Q: What does r²SCAN give for LaAg4Ga8 [No. 139]?
A: The resistivity–mean free path product along the worst axis is 21.9 ×10⁻¹⁶ Ω m².

Q: What does r²SCAN give for FrY(CO3)2 [C2/c]?
A: The Fr-site Vzz is -10.9 ×10²¹ V/m², the asymmetry parameter of the electric field gradient at Fr is 0.11, the Y-site Vzz is -7.97 ×10²¹ V/m², the asymmetry parameter of the electric field gradient at Y is 0.39, the C-site Vzz is 2.80 ×10²¹ V/m² and the asymmetry parameter of the electric field gradient at C is 0.19.

Task: estimate the r²SCAN result for Cs3BiF6 [No. 14].
Answer: electron effective mass 2.20 mₑ

Task: estimate the HSE06 result for the As 3d5/2 core level of chalcopyrite CdGeAs2 [I-42d].
Answer: binding energy EB (E_VBM = 0) 40.20 eV

Task: estimate the r2SCAN-L result for MgMoO4 [I4132] (element: O).
Answer: volume dependence of the average ¹⁷O NMR shielding -0.50 ppm per % and max. shielding tensor span Ω(¹⁷O) 432 ppm

Q: What does r²SCAN give for Ti2In2N [No. 166]?
A: The mean atomic volume is 16.4 Å³ per atom.

Q: What does r²SCAN give for Ti3VIn2 [P-3m1] (remark: metallic, and in good metals electrons carry most of the heat)?
A: The bulk-to-shear modulus ratio is 2.18, the longitudinal wave speed cL is 4.92 km s⁻¹, the S-wave velocity VS is 2.62 km s⁻¹, the average sound velocity is 2.93 km s⁻¹, the Debye temperature (ΘD) is 333 K and the glass limit of κ_lat is 0.82 W/(m K).

Q: What does r2SCAN+rVV10 give for CeSbTe [No. 62]?
A: The mean energy of the filled antimony 5p states measured from the Fermi level is -2.68 eV, the 5s orbital population per Te atom (occupied states) is 1.7, the mean energy of the filled tellurium 5s states measured from the Fermi level is -10.77 eV, the 5p orbital population per Te atom (occupied states) is 4.4 and the mean energy of the filled tellurium 5p states measured from the Fermi level is -2.42 eV.

Task: estimate the PET-OMAD-S (machine-learned potential) result for ScAgS2 [No. 164].
Answer: lowest zone-center optical phonon frequency (negative if imaginary) 52.66 1/cm

Q: What does HSE06 give for wolframite-type nickel tungsten oxide (biaxial ε∥ = -1.5%, (100) plane) (remark: not the ground state)?
A: The highest spin moment of any atom is 1.752 μ_B, the E_strained − E_unstrained is 4.588 meV atom⁻¹ and the average in-plane stress (σxx + σyy)/2 (tensile > 0) is -4.530 GPa.
In the lab, unstrained NiWO4 (P2/c) shows an ordered moment of 2.25 μB (single crystal, for Ni, single-crystal neutron diffraction).

Q: What does r²SCAN give for Rh3PdZn4 [No. 139]?
A: The C11 is 311 GPa, the C12 is 97.1 GPa, the C13 is 154 GPa, the C33 is 255 GPa, the C44 is 106 GPa and the C66 is 48.8 GPa.

Task: estimate the r2SCAN+rVV10 result for AgCuZnGeTe4 [No. 82].
Answer: bulk-to-shear modulus ratio 2.60, longitudinal wave speed cL 3.65 km s⁻¹, S-wave velocity VS 1.84 km s⁻¹, average sound velocity 2.06 km s⁻¹, Debye temperature (ΘD) 201 K and glass limit of κ_lat 0.44 W/(m K)